Computed values

| formula | space group | experiment | method | B0 [GPa] |
|---|---|---|---|---|
| rhombohedral Cd₅SeS₄ | No. 160 | - | r2SCAN+rVV10 | 61 |
| hexagonal Ti₂InC | No. 194 | bulk modulus = 148 GPa (211 MAX phase, hexagonal, powder, 300 K, high-pressure synchrotron XRD in DAC) | revPBE | 121 |
| ScNi5Sb | P4/mmm | - | r²SCAN | 150 |
| LuU4O4S5 | I4/mmm | - | r²SCAN | 104 |
| Fe2TaS3 | P21/m | - | r2SCAN+rVV10 | 40 |
| tetragonal Ba₂MgZnAs₂F₂ | No. 115 | - | r²SCAN | 52 |
| cubic Ca₂Ru₂O₇ | No. 227 | - | r²SCAN | 168 |
| trigonal lithium fluorosilicate | No. 162 | - | GGA-PBEsol | 65 |
| orthorhombic TaMoAs₂ | No. 44 | - | r²SCAN | 192 |
| orthorhombic Sr₂LaTaN₄ | No. 31 | - | r²SCAN | 85 |
| monoclinic Ca₂Ag₃TaO₆ | No. 12 | - | r²SCAN | 103 |
| monoclinic Ag₂CrF₇ | No. 15 | - | r2SCAN+U | 62 |